Calculated properties

With r2SCAN, we obtain for CuSc2SbO6 (space group R3) a conduction-band density-of-states effective mass of 0.60 m₀, a 300 K effective density of conduction-band states NC of 1.2e+19 per cm³, an energy separation between the two lowest conduction bands of 1.54 eV, a mh* of 9.2 m₀, a valence-band density-of-states effective mass of 20 m₀ and an effective valence band density of states (300 K) of 2.3e+21 per cm³.
With r2SCAN, we obtain for Ca2RuAl3 (space group R-3m, rhombohedral) a mean atoms-in-molecules (AIM) basin volume for Ca of 13.7 Å3, a mean atoms-in-molecules (AIM) basin volume for Ru of 31.1 Å3 and a mean atoms-in-molecules (AIM) basin volume for Al of 19.8 Å3.
With r2SCAN, we obtain for MgCuAs (space group Pnma, orthorhombic) a mean atomic volume of 16 Å³ per atom. As measured, MgCuAs (P4/nmm) has a volume of 16.31 Å³/atom (diffraction).
With HSE06, we obtain for a bismuth-for-tantalum substitution (BiTa) in non-crystalline O0.7143Ta0.2857 (remark: this method failed its lab check; a learned potential made the glass) a std. dev. of the 0/-1 charge transition level (above VBM, over sites) of 0.32 eV, a std. dev. of the -1/-2 charge transition level (above VBM, over sites) of 0.14 eV and a std. dev. of the 0/-2 charge transition level (above VBM, over sites) of 0.20 eV.